Computed values

## Fe1 Zn12 (Im-3)
mBEEF results
theoretical electronic band gap: 0.00 eV

## CO2 (Cmce)
r²SCAN results
theoretical electronic band gap: 7.32 eV

## Er1 I1 O1 (P4/nmm)
HSE06+D3 results
remark: 4f levels left out
theoretical electronic band gap: 4.33 eV

## Ba2 N1 (P4/nmm)
HSE results
theoretical electronic band gap: 0.00 eV
experiment: Ba2 N1 (R-3m): band gap 0 eV (metallic, no gap)

## Ni1 Se2 (P-3m1), biaxially strained by -1.2% in the (0001) plane
HISS+SOC results
theoretical electronic band gap: 0.00 eV

## Ba2 Eu1 O6 Ta1 (R-3)
HSE results
theoretical electronic band gap: 3.68 eV

## Sr2MgH6 (P-3m1)
LDA results
theoretical electronic band gap: 2.40 eV

## Ir1 K1 Se2 (R3m)
HSE results
theoretical electronic band gap: 1.92 eV

## PoSe2 (C2/m)
DD-RSH-CAM results
theoretical electronic band gap: 0.89 eV

## Cu3NbSe4 (I-42m)
HSE results
theoretical electronic band gap: 0.93 eV
experiment: Cu3NbSe4 (P-43m): optical gap 2.17 eV (from a Tauc plot for direct transitions, at an unstated temperature, by diffuse reflectance, on a powder)

## C8H5N4NaO4 (P-1)
r2SCAN+rVV10 results
theoretical electronic band gap: 1.79 eV

## PbBi2SnO6 (R3)
HSEsol results
theoretical electronic band gap: 3.22 eV

## S2 Tl1 Y4 (Cmcm)
r2SCAN+rVV10 results
theoretical electronic band gap: 0.00 eV

## Tl2Fe(SO4)2·6H2O (P21/c)
HSE results
theoretical electronic band gap: 3.88 eV

## Mn4 Nb2 O9 (P-3c1)
HSE results
theoretical electronic band gap: 3.64 eV

## Mg2 O24 S6 Sn1 Ti1 (R3)
DD-r2SCANH with spin-orbit coupling results
theoretical electronic band gap: 6.45 eV

## Cs1 La1 O8 S2 (P-3)
HSE results
theoretical electronic band gap: 7.28 eV

## Si1 W1 (P-6m2)
r²SCAN results
theoretical electronic band gap: 0.00 eV

## In2 Se3 Y7 (C2/m), biaxially strained by +1.5% in the (001) plane
LDA results
theoretical electronic band gap: 0.00 eV

## Ge2 La1 Pd1 Pt1 (C2)
HSE03 results
theoretical electronic band gap: 0.00 eV

## Gd1 Rb1 Se2 (R-3m)
r²SCAN results
theoretical electronic band gap: 2.05 eV

## C40 CrSi$_2$ (P6$_2$22), external pressure of 15 GPa
PBEsol+DMFT results
theoretical electronic band gap: 0.32 eV
experiment: CrSi2 (C40, P6222) at ambient pressure: band gap 0.35 eV (single crystal)

## Hf1 In1 Ti2 (P4/mmm)
HSE results
theoretical electronic band gap: 0.00 eV

## K2 Ni3 Se4 (Fddd)
HSE results
theoretical electronic band gap: 1.64 eV